cubic LuS (100) on top of cubic CaS (100)
functional: r²SCAN+rVV10
shortest interfacial contact distance: 3.03 angstrom
potential step due to the interface dipole: 0.18 eV

Al3B2P5 (space group R3m), neutral B interstitial, 30-atom cell
functional: vdW-DF-C09
calculated E_gap (HOMO-LUMO): 0.000 eV

Cs2TcI5Cl (space group I4mm)
functional: r²SCAN+rVV10
maximum local spin magnetic moment μ_spin within a sphere: 2.10 μB

AgBi2InS5 (space group Cmc21), Sn on In's site
functional: r²SCAN with HSE06 band edges
full width at half maximum of the emission band at room temperature for hole capture at charge -1: 0.34 eV

Pt2Rh3Al5 (space group P4/mmm)
functional: PBEsol+DMFT
largest paramagnetic-state d-shell local moment at long times: 0.083 μB
highest instantaneous on-site magnetic moment of the d electrons: 1.115 μB
m*/m_band: 1.072

fergusonite neodymium niobate
functional: r2SCAN
mean atomic volume: 13.4 Å³ per atom
expt.: volume = 13.22 Å³/atom (diffraction)

MgSc₂MnO₆ (space group R-3), (11-20) slab, slab thickness = 10.5 Å
functional: r2SCAN
surface electron affinity (EA): 4.28 eV

MgV2O4 (space group R3m)
functional: SCAN+rVV10
remark: not the ground state
net spin moment: 0.57 μB/atom